First-principles data

According to PET-OMat-S (machine-learned potential), Cs4BaSr3Bi4 intermetallic in I-42m has an atomic volume of 53.0 Å3/atom.

At the r2SCAN+rVV10 level, C35H38O5 in P1 shows an atomic volume of 8.4 Å3/atom.

At the r2SCAN+rVV10 level, La4Te7 (lanthanum telluride) in P-4b2 shows an atomic volume of 33.7 Å3/atom.

According to HSE, LaAgGa intermetallic in P63/mmc has an atomic volume of 24.4 Å3/atom.

According to HSE, RbSr3Cu11AuO16 in Imm2 has an atomic volume of 14.4 Å3/atom.

According to TM, VNi intermetallic in P4/mmm (+0.5% uniaxial strain along [001]) has an atomic volume of 11.6 Å3/atom.

At the GGA-PBEsol level, Sc3Ru2Ga intermetallic in P4/mmm (-1% biaxial strain in the (001) plane) shows an atomic volume of 16.5 Å3/atom.

At the r²SCAN level, NdHf2F11 (neodymium hafnium fluoride) in Ibam shows an atomic volume of 15.1 Å3/atom.

At the HSE level, LaYOs4 intermetallic in Pmma (2 + 2 superlattice) shows an atomic volume of 18.5 Å3/atom.

According to HSE, MoGaO4 (molybdenum gallium oxide) in I41md has an atomic volume of 10.5 Å3/atom.

At the r²SCAN level, TaNb3Co4 in I4mm shows an atomic volume of 14.1 Å3/atom.

At the r²SCAN level, Ti12FeCo3 intermetallic in C2/m (-1% biaxial strain in the (001) plane) shows an atomic volume of 14.7 Å3/atom.

According to GGA-PBEsol, Ti6Nb4CoPd intermetallic in I4/mmm (+1% biaxial strain in the (110) plane) has an atomic volume of 15.9 Å3/atom.

At the r²SCAN level, alpha-VIr in Cmmm (+2.4% uniaxial strain along [010]) shows an atomic volume of 13.7 Å3/atom. Measurements on unstrained VIr (Cmmm) find a volume of 13.67 Å³/atom (diffraction).

At the r2SCAN+rVV10 level, SrGdAgTe3 (strontium gadolinium silver telluride) in Cmcm shows an atomic volume of 30.9 Å3/atom.

According to HSE, Pd3Al intermetallic in R-3m has an atomic volume of 14.5 Å3/atom.

At the r²SCAN level, MgTiIrGa intermetallic in F-43m shows an atomic volume of 14.9 Å3/atom.

According to r²SCAN, ScZrCdB3 in P-3m1 has an atomic volume of 13.1 Å3/atom.

At the MACE-MPA-0 (machine-learned potential) level, ordered Hf0.5Zr0.5O2 in Pc shows an atomic volume of 11.5 Å3/atom.

At the r²SCAN level, Si7C in Pmm2 (-1.2% uniaxial strain along [010]) shows an atomic volume of 17.1 Å3/atom.

According to GGA-PBEsol, Cu2ZrS3 in C2/m has an atomic volume of 18.1 Å3/atom.

According to r²SCAN, TeSe in P1 (remark: doubtful: it relaxed to a cell whose proportions differ from the given one's by over 8%) has an atomic volume of 32.1 Å3/atom.

According to r²SCAN, ordered Cs0.5Na0.5Br in P4/nmm (+1.5% biaxial strain in the (001) plane) has an atomic volume of 39.2 Å3/atom.

At the r2SCAN+U level, LiBa4IrW2O12 in P4/mmm shows an atomic volume of 13.3 Å3/atom.